Simulation summary

formula & symmetry & case & experiment & method & result \\
\hline
Mo₃Ag & No. 221 & - & - & TPSS & lowest optical phonon frequency at Γ (imaginary shown as negative) 165.4 cm⁻¹ \\
rock-salt SiC & Fm-3m & +3% biaxial strain in the (001) plane, other dimensions held & - & GFN1-xTB (tight binding) & lowest optical phonon frequency at Γ (imaginary shown as negative) -79.60 cm⁻¹ \\
Zr₃HfSe₈ & No. 164 & +0.8% equibiaxial strain in (0001) & - & PET-OMat-S+D3(BJ) (machine-learned potential) & lowest optical phonon frequency at Γ (imaginary shown as negative) 64.17 cm⁻¹ \\
Na2Mg2CTe & Pmm2 & - & - & PET-OMat-S (machine-learned potential) & lowest optical phonon frequency at Γ (imaginary shown as negative) -70.67 cm⁻¹ \\
Ge₃Si & No. 187 & - & - & Tersoff (force field) & lowest optical phonon frequency at Γ (imaginary shown as negative) 76.30 cm⁻¹ \\
magnesium germanium nitride (MgGeN₂) & No. 160 & - & - & PET-MAD-S 1.6 (machine-learned potential) & lowest optical phonon frequency at Γ (imaginary shown as negative) 171.1 cm⁻¹ \\
Al₂CuRh & No. 225 & - & - & LDA & lowest optical phonon frequency at Γ (imaginary shown as negative) 137.4 cm⁻¹ \\
rock-salt scandium arsenide & No. 225 & +1.2% equibiaxial strain in (001) & unstrained ScAs (Fm-3m): resistivity = 219 μΩ cm (powder, 300 K, four-lead) & PBEsol & lowest optical phonon frequency at Γ (imaginary shown as negative) 230.9 cm⁻¹; phonon-limited basal-plane resistivity at room temperature 15.93 uOhm cm; c-axis ρ_e-ph at room temperature 14.45 uOhm cm; λ_ep 0.121; 300 K electron mean free path 26.41 nm \\
Zn₂CaAs₂ & No. 164 & external pressure of 2 GPa & - & PBEsol & lowest optical phonon frequency at Γ (imaginary shown as negative) 65.36 cm⁻¹; average κ_L at room temperature 5.326 W/(m·K); κ_ph(300 K) perpendicular to the c axis 6.335 W/(m·K); κ_L along the c axis at room temperature 3.309 W/(m·K); orientation-averaged phonon thermal conductivity at room temperature for isotopically pure material 5.384 W/(m·K) \\
dolomite (MgCaC₂O₆) & - & - & thermal conductivity = 5.3 W/(m K) (dolomite, 293 K, mineral cement in sandstone), thermal conductivity = 4.7 W/(m K) (dolomite, single crystal, in the basal plane, 298 K), thermal conductivity = 4.3 W/(m K) (dolomite, single crystal, along c, 298 K) & PBEsol & lowest optical phonon frequency at Γ (imaginary shown as negative) 147.4 cm⁻¹; average κ_L at room temperature 6.637 W/(m·K); κ_ph(300 K) perpendicular to the c axis 7.056 W/(m·K); κ_L along the c axis at room temperature 5.798 W/(m·K); orientation-averaged phonon thermal conductivity at room temperature for isotopically pure material 6.677 W/(m·K) \\
TiSi2C3 & I-4m2 & - & - & LDA & lowest optical phonon frequency at Γ (imaginary shown as negative) 211.9 cm⁻¹ \\
ZnCsPS₄ & No. 82 & - & - & PET-OMat-S+D3(BJ) (machine-learned potential) & lowest optical phonon frequency at Γ (imaginary shown as negative) 16.94 cm⁻¹ \\